Calculated properties

Compound	Space group	Case	Theory	Remark	Result	experiment
GaInO₂	-	isolated sheet	HSE06@PBE	-	theoretical smallest direct gap 2.457 eV	-
AlGa₂As₃	I4̄m2	-	DFT-PBE	-	theoretical bandgap energy 0.6 eV	-
Pd3TlPbS2	R-3m	-	DFT-r2SCAN	-	density ρ 9.21 g cm⁻³; E_hull (compound itself excluded from the hull) 3 meV per atom; cohesion energy 3.76 eV atom⁻¹; total density of states (TDOS) at E_F 0.63 per eV per atom	-
AlBe₂AgS₄	R3m	-	DFT-r2SCAN	-	cell volume per atom 16 Å³/atom	-
delafossite InAgO₂	-	+1% (0001) biaxial strain	DFT-PBEsol	-	cell volume per atom 15 Å³/atom	unstrained InAgO2 (R-3m): volume 14.63 Å³/atom (diffraction)
ZrCaTl₂S₄	C2/c	-	DFT-r2SCAN	-	density ρ 5.53 g cm⁻³; E_hull (compound itself excluded from the hull) 4 meV per atom; cohesion energy 4.47 eV atom⁻¹	-
Cu₃NaSe₂	P3̄m1	element: Cu	PET-OMAD, harmonic (on a structure that the potential relaxed and DFT didn't)	-	lowest Γ-point optical phonon frequency from a machine-learned potential (negative if imaginary) 42 1/cm; ω_max(Γ) (MLIP, no LO-TO splitting) 345 1/cm; minimum phonon frequency over cell-doubling q-points with a machine-learned interatomic potential (negative values denote imaginary frequencies) 29 1/cm; most negative phonon frequency (MLIP, 0 if no imaginary modes) 0 1/cm; MLIP maximum phonon frequency 349 1/cm; average phonon frequency from a machine-learning interatomic potential 133 1/cm	-
BiGa₄Sb₃	I4̄2m	-	DFT-PBE	-	density ρ 5.74 g cm⁻³; E_hull (compound itself excluded from the hull) 6 meV per atom; cohesion energy 2.76 eV atom⁻¹; total density of states (TDOS) at E_F 0.014 per eV per atom	-
KNO₃(112̄0) slab	R3m	slab thickness = 8.3 Å	DFT-PBE	-	E_surf 0.2 J/m²	-
LaYCu2O4	P2/m	-	DFT-r2SCAN	doubtful	hole effective mass (harmonic mean over directions) 1.957 mₑ	-
Rh₂BaSi₂(001) slab	I4/mmm	-	DFT-PBE	-	E_surf 0.8 J/m²	-
Li₂GeO₃	Cmc2₁	-	DFT-r2SCAN	-	electron density-of-states effective mass 0.54 mₑ; minimum directional electron effective mass 0.48 mₑ; electron effective mass in the heaviest direction 0.59 mₑ; energy of the next band above the CBM at the same k-point, relative to the CBM 3.44 eV; valence-band DOS effective mass 7.58 mₑ; minimum eigenvalue of the hole effective-mass tensor 2.86 mₑ	-